When Li2SiSe3 (Cc, No. 9) is calculated with SevenNet-l3i5 (machine-learned potential), the volume per atom is 23.7 Å³/atom.

We ran PET-OMat-S (machine-learned potential) on iron diboride (FeB2) (P6/mmm, No. 191) and found that its volume per atom is 7.3 Å³/atom. Experimentally, it has a volume of 8.12 Å³/atom (diffraction).

We ran r2SCAN meta-GGA on InHgCuTe3 (Cm, No. 8) and found that its volume per atom is 32.0 Å³/atom.

We ran SCC-DFTB (tight binding) on carbon (C) (C2/m, No. 12) and found that its volume per atom is 6.1 Å³/atom. Measurements on C (Fd-3m) find a volume of 5.67 Å³/atom (313 K, diffraction).

When Sc3Se3S (Cm, No. 8) is calculated with r2SCAN+rVV10, the volume per atom is 22.5 Å³/atom.

We ran DFT (PBEsol) on GaCu5 (Cmmm, No. 65) (+2% equibiaxial strain in (001)) and found that its volume per atom is 11.9 Å³/atom.

When Ru5NiAl6 (P4/mmm) is calculated with DFT (PBEsol), the volume per atom is 13.0 Å³/atom.

We ran optPBE-vdW on In5AlP4Sb2 (Cm) (+1% uniaxial strain along [010]) and found that its volume per atom is 29.1 Å³/atom.

When Cu3Rh4Ni2 (C2/m, No. 12) is calculated with r2SCAN meta-GGA, the volume per atom is 12.5 Å³/atom.

We ran DFT (PBEsol) on silver gallium diselenide (AgGaSe2) (P3m1, No. 156) and found that its volume per atom is 24.9 Å³/atom. Experiment gives AgGaSe2 (I-42d) a volume of 24.42 Å³/atom (diffraction).

When Ba2CaGeTe4 (P2/m) is calculated with SevenNet-l3i5 (machine-learned potential), the volume per atom is 37.0 Å³/atom.

We ran DFT (PBEsol) on CrB-type NiPr and found that its volume per atom is 21.3 Å³/atom. Experimentally, NiPr (Cmcm) has a volume of 22.06 Å³/atom (diffraction).

When Mn12Cu5Li7O32 (P1, No. 1) is calculated with r2SCAN+U, the volume per atom is 9.9 Å³/atom.

When CsPN2 (Cmce, No. 64) is calculated with rev-vdW-DF2, the volume per atom is 17.4 Å³/atom.

When indium monotelluride (InTe) (R3m, No. 160) is calculated with r2SCAN+rVV10, the volume per atom is 35.8 Å³/atom. Experimentally, InTe (Fm-3m) has a volume of 29.22 Å³/atom (diffraction).

When wurtzite magnesium selenide is calculated with DFT (PBEsol), the volume per atom is 26.1 Å³/atom.

When IrTl2Na2O6 (C2/m, No. 12) is calculated with r2SCAN meta-GGA, the volume per atom is 14.2 Å³/atom.

We ran r2SCAN meta-GGA on Zn10LaCa (Pmmm, No. 47) and found that its volume per atom is 17.5 Å³/atom.

When Sb2SiTe4 (R-3m, No. 166) is calculated with HSE06+D3, the volume per atom is 28.1 Å³/atom.

When TlKO (C2/m, No. 12) (uniaxial strain ε = -0.8% along [100]) is calculated with PET-OMat-S (machine-learned potential), the volume per atom is 24.8 Å³/atom. In experiments on unstrained TlKO (C2/m), the volume is 23.41 Å³/atom (diffraction).

When Sr2Si3 (Cmcm, No. 63) is calculated with r2SCAN meta-GGA, the volume per atom is 24.6 Å³/atom.

We ran r2SCAN+rVV10 on Fr4HBr3 (Cmmm, No. 65) and found that its volume per atom is 46.6 Å³/atom.

We ran r2SCAN meta-GGA on elpasolite InKCs2F6 and found that its volume per atom is 19.8 Å³/atom.

We ran r2SCAN+rVV10 on Ga2TeSeS (Cc, No. 9) and found that its volume per atom is 25.3 Å³/atom.

When Ni3Nb (P63/mmc, No. 194) is calculated with SOGGA11, the volume per atom is 12.9 Å³/atom. In experiments on Ni3Nb (Pmmn), the volume is 12.44 Å³/atom (diffraction).

We ran PET-OMAD-S (machine-learned potential) on AgSr4 (Fdd2, No. 43) and found that its volume per atom is 46.8 Å³/atom.

We ran r2SCAN+rVV10 on InCdCsI4 (P21/m, No. 11) and found that its volume per atom is 43.3 Å³/atom.

We ran r2SCAN meta-GGA on gadolinium fluoride sulfate (Gd(SO4)F) (Pnma, No. 62) and found that its volume per atom is 13.7 Å³/atom.

We ran r2SCAN+rVV10 on TaAuSe (C2/m, No. 12) and found that its volume per atom is 19.1 Å³/atom.

We ran r2SCAN meta-GGA on KCs5AsI3 (P1, No. 1) (without spin polarization) and found that its volume per atom is 64.7 Å³/atom.

We ran PET-OMat-S (machine-learned potential) on Cu2MnV6Ti6 (Fmmm, No. 69) and found that its volume per atom is 14.4 Å³/atom.

When Hf2ZnN (P63/mmc) is calculated with r2SCAN+SOC, the volume per atom is 15.5 Å³/atom.